DFT results

indium aluminum nitride (In5AlN6) in No. 115 was studied in DFT (r2SCAN), where its calculated smallest direct gap equals 0.294 eV. In experiments on unstrained BaAl2O4 (P63), the band gap is 5.8 eV (approximate). BaAl2O4 (barium aluminum oxide) in No. 5 (ε_[001] = -2.4%, uniaxial) was studied in HISS, where its calculated smallest direct gap equals 6.934 eV. Within DD-r2SCANH, Ti2FePdAs2 in I-42d (at 2.5 GPa) is found to have a calculated smallest direct gap of 1.257 eV. HOF in No. 19 (under an applied pressure of 3 GPa) was studied in DD-RSH-CAM, where its calculated smallest direct gap equals 11.61 eV. A (11-20) slab of InAl3As2Sb2 in No. 156 (8.5 Å thick layer) was studied in hybrid DFT (HSE06), where its calculated smallest direct gap equals 1.776 eV. Within TASK, magnesium tin bromide (MgSnBr6) in No. 148 is found to have a calculated smallest direct gap of 2.276 eV. Within hybrid DFT (HSE06), calcium platinum oxide (Ca2PtO4) in No. 65 is found to have a calculated smallest direct gap of 3.420 eV. Within SG4, Mg2NaInSe4 in Cm is found to have a calculated smallest direct gap of 1.019 eV. In the lab, TiO2 (anatase, I41/amd) shows a smallest direct gap of 3.98 eV (experiment quoted from earlier work). Within hybrid DFT (HSE06), baddeleyite-type TiO2 in P21/c is found to have a calculated smallest direct gap of 3.920 eV. Experiment gives CdAl2Se4 (I-4) a band gap of 3.07 eV (single crystal, 85 K, transmittance and reflectance). thiogallate-type cadmium aluminum selenide was studied in hybrid DFT (HSE06), where its calculated smallest direct gap equals 3.090 eV. Within hybrid DFT (HSE06), francium calcium chloride (Fr2CaCl4) in No. 139 is found to have a calculated smallest direct gap of 6.168 eV. Within B3LYP, the Na-Ba-Hg-Bi compound NaBaHgBi in No. 216 is found to have a calculated smallest direct gap of 1.511 eV. gold iridium selenide (AuIrSe2) in No. 166 was studied in hybrid DFT (HSE06), where its calculated smallest direct gap equals 2.216 eV. Rb2KAg3Sb2 in R-3m (+1% biaxial strain in the (10-10) plane) was studied in GW (G₀W₀@r2SCAN), where its calculated smallest direct gap equals 2.037 eV. Within GLLB-SC, PbZn3SSe3 in No. 25 (ε_[010] = +1.5%, uniaxial) is found to have a calculated smallest direct gap of 2.272 eV. Within hybrid DFT (HSE06), CsRbH2Te2 in No. 6 (cell parameters taken from CsRbH2Se2) is found to have a calculated smallest direct gap of 3.174 eV. Within DFT (LDA), molybdenum tungsten oxide (Mo3WO12) in No. 8 (+1% isotropic strain within the (001) plane) is found to have a calculated smallest direct gap of 1.726 eV. Within DFT (r2SCAN), orthorhombic beryllium silicon nitride (-1.5% isotropic strain within the (001) plane) is found to have a calculated smallest direct gap of 5.859 eV. rubidium sodium gold antimonide (RbNaAuSb) in No. 40 was studied in PBE0, where its calculated smallest direct gap equals 1.895 eV. Within GLLB-SC, Cu2SiS3 in No. 9 (cell parameters taken from Cu2SiSe3) is found to have a calculated smallest direct gap of 2.808 eV. Measurements on Al0.8Sc0.2N (alloy, P63mc) find a band gap of 5.0 eV (film, absorption edge from spectroscopic ellipsometry). scandium aluminum nitride (ScAl4N5) in No. 119 (ε_[100] = -2.25%, uniaxial) was studied in r2SCANh, where its calculated smallest direct gap equals 3.689 eV. Within GW (G₀W₀@r2SCAN), cadmium lead gallium oxide (CdPb3Ga4O10) in No. 1 is found to have a calculated smallest direct gap of 3.991 eV. Within RS-DDH+SOC, lead tin mercury sulfide (Pb2Sn2HgS5) in No. 8 (+1.5% isotropic strain within the (010) plane) is found to have a calculated smallest direct gap of 0.826 eV. ZrSSe in No. 11 (+1.5% isotropic strain within the (100) plane) was studied in QSGW, where its calculated smallest direct gap equals 2.054 eV. Mg4STe3 in No. 8 was studied in hybrid DFT (HSE06), where its calculated smallest direct gap equals 2.802 eV. An ultrathin sheet of Sn3Se2S4 in No. 2 (2-layer-thick film) was studied in HSE06@PBE, where its calculated smallest direct gap equals 2.083 eV. Within HSE06+D3, AlGa3Te3Se in No. 8 (-1% isotropic strain within the (001) plane) is found to have a calculated smallest direct gap of 1.715 eV, an energy relative to the unstrained cell of 1.892 meV/atom and a mean in-plane stress, positive in tension of -1.005 GPa. Within B1WC, bismuth gallium oxide (BiGaO3) in No. 54 (-0.75% isotropic strain within the (010) plane) is found to have a calculated smallest direct gap of 3.136 eV. Within DFT (LDA), C5H9NO6S in No. 2 (ε_[001] = +1.5%, uniaxial) is found to have a calculated smallest direct gap of 3.051 eV. In the lab, unstrained BaIn2O4 (monoclinic, P21/c) shows a band gap of 2.8 eV (powder, diffuse reflectance). Within hybrid DFT (HSE06), barium indium oxide (BaIn2O4) in No. 141 (cell parameters taken from BaAu2O4) is found to have a calculated smallest direct gap of 3.290 eV. magnesium mercury telluride (MgHgTe2) in No. 15 was studied in hybrid DFT (HSE06), where its calculated smallest direct gap equals 2.063 eV. magnesium zinc sulfide (MgZn5S6) in No. 21 (ε_[001] = -1%, uniaxial) was studied in DFT (r2SCAN), where its calculated smallest direct gap equals 2.874 eV.